Calculated properties

r²SCAN gives ScCo2Al [Fm-3m] a formation energy of -0.42 eV per atom.

r²SCAN gives HfNbSn [I4/mmm, no. 139] a formation energy of -0.35 eV per atom.

SOGGA11 predicts that Au8Zn2Al [C2/m] has a formation energy of -0.20 eV per atom.

Experimentally, KFe(SO4)2 (C2/m) has a formation enthalpy of -2042 kJ/mol (powder, 298 K, high-temperature oxide melt drop solution calorimetry). r²SCAN+U gives potassium iron(III) sulfate [P$\bar{3}$, no. 147] a formation energy of -1.79 eV per atom.